Computed values

* monoclinic Cl3LiV in C2/m, #12: r2SCAN+SOC magneto-crystalline anisotropy energy density K_MCA 0.024 MJ/m³
* InGa3N4 (010) [wurtzite (11-20)] on a lithium bromide (100) substrate: r2SCAN+rVV10 with HSE06 band edges VBM of the film relative to the substrate 1.41 eV, CBM of the film relative to the substrate -2.53 eV
* orthorhombic B3C2La2 in Cmmm, #65: DFT (r2SCAN) free-carrier plasma energy without interband screening 4.26 eV, minimum Drude plasma frequency over polarization directions 3.67 eV, energy of the lowest plasmon mode 13.34 eV, opaque-surface solar absorptance α_sol 53 %, daylight transmission at 10 nm thickness 39 %, hyperbolic window width 0.00 eV
* orthorhombic Bi2MoO6 in Pbca, #61: DFT (r2SCAN) calculated minimum direct band gap 0.69 eV, calculated fundamental gap including spin–orbit effects 0.50 eV; vs expt.: Bi2MoO6 (Aurivillius layered, Pca21): band gap = 2.72 eV (powder, 300 K, UV-Vis diffuse reflectance)
* CmS2 in P21/c: r2SCAN shifted to the HSE06 gap calculated absorption onset relative to the band gap 0.86 eV, lowest photon energy with direct absorption coefficient α_dir ≥ 10 μm⁻¹ 2.44 eV, α at 589 nm (direct transitions only) 0.69 per μm, ideal solar cell efficiency for a 0.5 μm thick absorber with direct absorption only 14.3 %
* Ca3Li4In2 in C2/m: DFT-PBEsol calculated band gap 0.00 eV
* V5NiPt4 in P4/mmm: DFT (r2SCAN) electronic density of states at the Fermi level N(EF) 0.69 per eV per atom
* CdAlSbTe in R3m: rev-vdW-DF2 atomic volume 32.2 A^3/atom
* tetragonal AgBaGa2Zn in I-4m2, #119: DFT (r2SCAN) intraband plasma frequency 4.77 eV, rms Fermi velocity ⟨v_F²⟩^(1/2) 6.17 ×10⁵ m/s, product of electrical resistivity ρ and carrier mean free path λ 15.8 ×10⁻¹⁶ Ω m², lowest plasma frequency ωp 4.52 eV, maximum plasma energy ħω_p 5.24 eV, ρλ product along the best axis 15.5 ×10⁻¹⁶ Ω m²
* hexagonal AlBa2InO5 in P63/mmc, #194, interstitial Ba (Ba_i) diffusion, ion charge: 2, path: the easiest: HSE06 on a learned potential's paths migration energy 0.57 eV
* orthorhombic AuLaO2 in Immm, #71: DFT (r2SCAN) Frohlich constant for electrons 1.58, polaron binding energy for electrons 73 meV, m*_pol (electron) 0.85 mₑ, effective LO phonon energy ħω_LO 44 meV
* a-In0.52Zn0.48O1.26: r2SCAN+rVV10 (remark: a learned potential made the glass) Born effective charge averaged over In atoms 3.21 e, Born effective charge averaged over O atoms -2.14 e, Born effective charge averaged over Zn atoms 2.12 e
* hexagonal Fe3MnW2 in P63/mmc, #194: DFT (r2SCAN) Bader volume averaged over W sites 15.8 Å^3, Bader volume averaged over Mn sites 10.5 Å^3, Bader volume averaged over Fe sites 11.1 Å^3
* monoclinic AgAl2BrTe3 in Cm, #8: r2SCAN+rVV10 number of 4d electrons per silver atom in filled states 9.9, centroid of the occupied Ag 4d PDOS (E_VBM = 0) -3.81 eV, number of 3p electrons per aluminum atom in filled states 1.8, number of 5s electrons per tellurium atom in filled states 1.7, centroid of the occupied Te 5s PDOS (E_VBM = 0) -11.47 eV, number of 5p electrons per tellurium atom in filled states 4.5
* tetragonal AuHf4Zn in P4/mmm, #123: DFT (r2SCAN) real part of the relative permittivity at 633 nm 5.0, imaginary permittivity ε″ at 633 nm 24
* a-Zr–Si–O (16.7 at.% Zr, 16.7 at.% Si and 66.7 at.% O), Ti_Zr, avg. over sites: hybrid DFT (HSE06) (remark: this method missed its lab check; a learned potential made the glass) vertical charge transition level above the VBM, charge +1 to 0 2.48 eV, vertical charge transition level below the CBM, charge +1 to 0 3.13 eV, vertical charge transition level above the VBM, charge 0 to -1 5.51 eV, vertical charge transition level below the CBM, charge 0 to -1 0.05 eV, vertical charge transition level above the VBM, charge -1 to 0 3.10 eV, vertical charge transition level below the CBM, charge -1 to 0 2.47 eV
* monoclinic BaCl4La in C2/c, #15: r2SCAN+rVV10 atomic volume 29.5 A^3/atom
* orthorhombic Lu3Ru in Pnma, #62: DFT (r2SCAN) 5d-projected local density of states at the Fermi level per eV per lutetium atom 0.52, 4f-projected local density of states at the Fermi level per eV per lutetium atom 0.002, 4d-projected local density of states at the Fermi level per eV per ruthenium atom 0.22
* cubic CCo3Sc in Pm-3m, #221, isolated Mn solute atom: DFT (r2SCAN) (remark: it replaces Sc; with a chemical potential of -0.83 eV for the replaced atom) heat of solution ΔH_sol from the pure element 0.14 eV
* tetragonal GaIrMg in I4mm, #107: hybrid DFT (HSE06) minimum optical phonon frequency ω_min at the Γ point (imaginary modes negative) 172.4 cm^-1
* orthorhombic AuPtSr in Imma, #74: DFT (r2SCAN) Vzz at the Sr nucleus 0.54 ×10²¹ V/m², quadrupole asymmetry parameter for strontium 0.36, absolute value of the nuclear quadrupole coupling constant of strontium 3.97 MHz, Sr NQR frequency ν_NQR (highest line) 0.655 MHz
* tetragonal Be2GeO7Sm2 in P-421m, #113: DFT (r2SCAN) ordinary refractive index 1.912, refractive index for light polarized along the c axis 1.867
* monoclinic Co6O24P7 in P21/m, #11: r2SCAN+U mass density 3.74 g/cc, energy relative to competing phases 11 meV per atom, Fermi-level density of states 0.16 per eV per atom
* cubic yttrium oxide in Ia-3, #206, Ca_Y, 8a site, fractional coordinates 0, 0, 0, growth limit where the defect forms most readily: r2SCAN with HSE06 band edges (remark: further charges may be stable) defect formation energy of the +1 charge state for EF at the valence band edge 1.81 eV, defect formation energy of the 0 charge state for EF at the valence band edge 1.66 eV, defect formation energy of the -1 charge state for EF at the valence band edge 2.66 eV